Calculated properties

[MN15] monoclinic C28H18N2O2 (space group P21/c, monoclinic), under 3 GPa pressure: theoretical smallest direct gap = 2.257 eV [experimental value: C28H18N2O2 (P21/c): optical gap 1.7 eV (film, UV-vis absorption edge)]
[Boltzmann equation in PET-MAD, on a structure that the potential relaxed and DFT didn't] cubic In1 Sb1 (space group F-43m, cubic), temperature: 300, grain: 20: direction-averaged κL for 20 nm grains at room temperature from the phonon BTE with an MLIP = 2.48 W m-1 K-1
[r²SCAN] monoclinic F7 Fr3 Th1 (space group Cm, monoclinic): energy offset between the first and second valence bands = 0.00 eV
[MACE-MPA-0 (machine-learned potential)] Tl2TaSI5 (space group I4mm) (remark: doubtful: it relaxed to a cell whose proportions differ from the given one's by over 8%): max. Γ phonon freq. (computed cell) = 498.2 cm-1
[r2SCAN + spin-orbit coupling] trigonal Ca1 Cl9 Mn2 Tl3 (space group P-3m1, trigonal): magnetocrystalline anisotropy coefficient = -0.0082 MJ/m³, magnetocrystalline anisotropy energy = -0.010 meV per magnetic atom
[r²SCAN] monoclinic Cu1 In1 O8 W2 (space group C2/c, monoclinic): average phonon frequency of the Cu atoms = 125 cm-1, average phonon frequency of the In atoms = 167 cm-1, average phonon frequency of the W atoms = 192 cm-1, average phonon frequency of the O atoms = 465 cm-1
[r2SCAN+rVV10] Ir2P(100)/HfH2(101) interface: shortest interfacial contact distance = 1.73 Å
[r²SCAN] Mg2Ir2B (space group Cmmm): reflectance at a wavelength of 450 nm = 40 %, reflectance at a wavelength of 550 nm = 46 %, reflectance at a wavelength of 633 nm = 47 %, reflectance at a wavelength of 650 nm = 46 %